{"compound": "Be3N2", "space_group": "P63/mmc", "system": "(10-10) surface", "method": "r2SCAN+rVV10", "surface ionization potential (semilocal DFT) [eV]": 5.22, "surface semilocal EA [eV]": 1.25}
{"compound": "GaVO4 (-111) surface", "space_group": "No. 2", "method": "r2SCAN", "surface ionization potential (semilocal DFT) [eV]": 7.94, "surface semilocal EA [eV]": 5.66}
{"compound": "zinc-blende ZnS (110) surface", "space_group": "No. 216", "method": "r2SCAN", "surface ionization potential (semilocal DFT) [eV]": 6.31, "surface semilocal EA [eV]": 3.61, "experiment": "surface ionisation energy = 7.5 eV ((110) face, photoemission), surface electron affinity = 3.8 eV ((110) face, photoemission ionisation energy minus band gap)"}
{"compound": "GaAl3O6 (100) surface", "space_group": "No. 2", "method": "r2SCAN", "surface ionization potential (semilocal DFT) [eV]": 8.36, "surface semilocal EA [eV]": 3.70}
{"compound": "chalcopyrite LiInSe2 (110) surface", "system": "against: water", "method": "r2SCAN+rVV10", "surface ionization potential (semilocal DFT) [eV]": 6.30, "surface semilocal EA [eV]": 4.08}